DFT (PBEsol) run on β-Ga2O3 (C2/m) finished: lowest zone-centre optic mode frequency (negative when imaginary) = 105.7 cm⁻¹, Tr(κL)/3 at 300 K = 16.33 W m-1 K-1, isotopically pure lattice thermal conductivity κ_pure at 300 K, averaged over x, y and z = 16.49 W m-1 K-1 [experiment: thermal conductivity = 21 W/(m K) (β)]
DFT (PBEsol) run on Zr4Sn3HfN2 (#69) finished: lowest zone-centre optic mode frequency (negative when imaginary) = -44.44 cm⁻¹
DFT (PBEsol) run on In3NPAs (#156) finished: lowest zone-centre optic mode frequency (negative when imaginary) = 39.29 cm⁻¹
DFT (r2SCAN) run on monoclinic fergusonite lutetium niobate, +2% biaxial strain in the (001) plane finished: lowest zone-centre optic mode frequency (negative when imaginary) = 101.9 cm⁻¹
DFT (r2SCAN) run on Mn3BaAs3 (#176) (remark: doubtful: it relaxed to a cell whose proportions differ from the given one's by over 8%) finished: lowest zone-centre optic mode frequency (negative when imaginary) = 47.76 cm⁻¹
HISS run on VCuAl2 (P4/mmm) finished: lowest zone-centre optic mode frequency (negative when imaginary) = 190.9 cm⁻¹
MACE-MPA-0 (machine-learned potential) run on Ba5Sb2OTe (P4/mmm), on the lattice of Ba5Sb2OSe finished: lowest zone-centre optic mode frequency (negative when imaginary) = 28.85 cm⁻¹
PET-MAD-S 1.6+D3(BJ) (machine-learned potential) run on AsSeCl (#156) finished: lowest zone-centre optic mode frequency (negative when imaginary) = 97.44 cm⁻¹
PET-OMat-S (machine-learned potential) run on Co2BaSbAs (#107) finished: lowest zone-centre optic mode frequency (negative when imaginary) = 91.64 cm⁻¹
DFT (r2SCAN) run on α-gallium nitride, +1.5% shear strain between [0001] and [1-100] finished: lowest zone-centre optic mode frequency (negative when imaginary) = 136.2 cm⁻¹, Tr(κL)/3 at 300 K = 231.9 W m-1 K-1, lattice contribution to the thermal conductivity normal to the c axis at 300 K = 235.8 W m-1 K-1, κL,c(300 K) = 224.1 W m-1 K-1, isotopically pure lattice thermal conductivity κ_pure at 300 K, averaged over x, y and z = 323.1 W m-1 K-1 [experiment: GaN (P63mc): thermal conductivity = 2 W/(cm K), or 200 W/(m K) (single crystal, 1e+18 carriers per cm³, in the basal plane, 298 K, n-type, laser flash), thermal conductivity = 2 W/(cm K) (single crystal, 1e+18 carriers per cm³, along c, 298 K, n-type, laser flash); unstrained GaN (P63mc): thermal conductivity = 2 W/(cm K), or 200 W/(m K) (300 K)]
r2SCAN+D3(BJ) run on Cs2GeF2Cl4 (#139), at 4 GPa finished: lowest zone-centre optic mode frequency (negative when imaginary) = 19.28 cm⁻¹, average high-frequency dielectric constant = 2.851, static refractive index n(0) averaged over directions = 1.689, birefringence Δn (ne − no) = -0.072
DFT (LDA) run on Al2PAs (#166) finished: lowest zone-centre optic mode frequency (negative when imaginary) = 86.38 cm⁻¹
DFT (r2SCAN) run on CuCo3NbTa (#160) finished: lowest zone-centre optic mode frequency (negative when imaginary) = -79.64 cm⁻¹
DFT (r2SCAN) run on rhombohedral barium titanate (#160), +0.5% uniaxial strain along [11-20] finished: lowest zone-centre optic mode frequency (negative when imaginary) = 168.0 cm⁻¹, Tr(κL)/3 at 300 K = 6.806 W m-1 K-1, lattice contribution to the thermal conductivity normal to the c axis at 300 K = 6.940 W m-1 K-1, κL,c(300 K) = 6.539 W m-1 K-1, isotopically pure lattice thermal conductivity κ_pure at 300 K, averaged over x, y and z = 6.834 W m-1 K-1 [experiment: unstrained BaTiO3 (P4mm): thermal conductivity = 3 W/(m K) (ceramic), thermal conductivity = 3.9 W/(m K) (single crystal, in the basal plane, 295 K, frequency-domain thermoreflectance), thermal conductivity = 2.6 W/(m K) (single crystal, along c, 295 K, frequency-domain thermoreflectance)]
PET-MAD-S 1.6 (machine-learned potential) run on GaAlIn2Se4 (#5) finished: lowest zone-centre optic mode frequency (negative when imaginary) = 24.72 cm⁻¹
SevenNet-l3i5 (machine-learned potential) run on La2SmO4Cl (#123) finished: lowest zone-centre optic mode frequency (negative when imaginary) = -51.69 cm⁻¹
PET-OMat-S (machine-learned potential) run on PbV5 (#65) finished: lowest zone-centre optic mode frequency (negative when imaginary) = 89.93 cm⁻¹
DFT (r2SCAN) run on Cs2UO2Cl4 (C2/m), +1.5% biaxial strain in the (001) plane finished: lowest zone-centre optic mode frequency (negative when imaginary) = 36.36 cm⁻¹, average high-frequency dielectric constant = 2.730, static refractive index n(0) averaged over directions = 1.652 [experiment: unstrained Cs2UO2Cl4 (C2/m): refractive index = 1.614 (at 589 nm, least principal value)]
PET-OMat-S (machine-learned potential) run on Ni6BSn2 (#225) finished: lowest zone-centre optic mode frequency (negative when imaginary) = 91.66 cm⁻¹
DFT (r2SCAN) run on Al6N2P3As (#156) finished: lowest zone-centre optic mode frequency (negative when imaginary) = 55.48 cm⁻¹
DFT (PBEsol) run on In2TaNbO8 (P2), +1.5% biaxial strain in the (010) plane, other dimensions held finished: lowest zone-centre optic mode frequency (negative when imaginary) = 105.6 cm⁻¹, average high-frequency dielectric constant = 5.214, static refractive index n(0) averaged over directions = 2.283
DFT (PBEsol) run on CdSr2AsSb (#36), +1.5% biaxial strain in the (010) plane, other dimensions held finished: lowest zone-centre optic mode frequency (negative when imaginary) = 49.34 cm⁻¹
SevenNet-0 (machine-learned potential) run on InLu3S6 (#146) finished: lowest zone-centre optic mode frequency (negative when imaginary) = 62.64 cm⁻¹
DFT (PBEsol) run on Ge2Sn5Si (Cmm2), +3% biaxial strain in the (001) plane finished: lowest zone-centre optic mode frequency (negative when imaginary) = 41.75 cm⁻¹
DFT (r2SCAN) run on Ba2SH2 (P-3m1) finished: lowest zone-centre optic mode frequency (negative when imaginary) = 71.34 cm⁻¹, average high-frequency dielectric constant = 3.871, static refractive index n(0) averaged over directions = 1.968, birefringence Δn (ne − no) = 0.006
HSE06+D3(BJ) run on V2HfS4Se2 (#164) finished: lowest zone-centre optic mode frequency (negative when imaginary) = 31.18 cm⁻¹
DFT (r2SCAN) run on MnPt2Ga (Fm-3m) finished: lowest zone-centre optic mode frequency (negative when imaginary) = 79.45 cm⁻¹
DFT (PBEsol) run on osmium diboride (#194) finished: lowest zone-centre optic mode frequency (negative when imaginary) = 132.3 cm⁻¹, ρph(300 K) in the ab plane = 59.40 micro-ohm cm, phonon-induced electrical resistivity in the c direction at 300 K = 26.46 micro-ohm cm, e-ph coupling constant = 0.623, electron mean free path (EMFP) at 300 K = 3.991 nm [experiment: OsB2 (Pmmn): electron–phonon coupling constant = 0.5 (by McMillan's formula, inverted McMillan formula); OsB2 (orthorhombic, Pmmn): resistivity = 36 μΩ cm (ceramic, 300 K, four-probe ac resistivity)]
vdW-DF3-opt2 run on Ir2BaAs2 (#139) finished: lowest zone-centre optic mode frequency (negative when imaginary) = 79.72 cm⁻¹
DFT (r2SCAN) run on ZrAg2KCsS4 (#3), +2.4% biaxial strain in the (010) plane, other dimensions held finished: lowest zone-centre optic mode frequency (negative when imaginary) = 15.78 cm⁻¹, average high-frequency dielectric constant = 4.136, static refractive index n(0) averaged over directions = 2.034
PET-OMat-S (machine-learned potential) run on V4TiZr (#216) finished: lowest zone-centre optic mode frequency (negative when imaginary) = 89.41 cm⁻¹
DFT (PBEsol) run on SrAu2As2 (I4/mmm) finished: lowest zone-centre optic mode frequency (negative when imaginary) = 28.09 cm⁻¹